First-principles data

In experiments on Ga0.5Al0.5N (alloy, P63mc), the electronic permittivity is 4.4 (film, in the basal plane, infrared ellipsometry).
Task: estimate the r2SCAN+rVV10 with independent particles and HSE06's gap result for ordered Ga0.5Al0.5N (space group #156).
Answer: constringence 35.1, polarization-dependent absorption edge shift 0.12 eV, electronic contribution to the relative permittivity at the independent-particle level 4.43, maximum theoretical power conversion efficiency (PCE) of a solar absorber layer 500 nm thick 0.0 % and absorption coefficient at 589 nm 0.00 per μm